1. rock-salt HfN, under 10 GPa pressure: r²SCAN V/N 11 A^3/atom [lab value: HfN (Fm-3m) at ambient pressure: volume 11.53 Å³/atom (diffraction)]
2. tetragonal TlInSe2 (I4/mcm): PET-OMAD-S (machine-learned potential) V/N 27 A^3/atom [lab value: volume 27.90 Å³/atom (diffraction)]
3. CeBa2O4 (Pbam, orthorhombic): GGA-PBEsol V/N 18 A^3/atom
4. GaHgF4 (P-1, triclinic): r²SCAN V/N 16 A^3/atom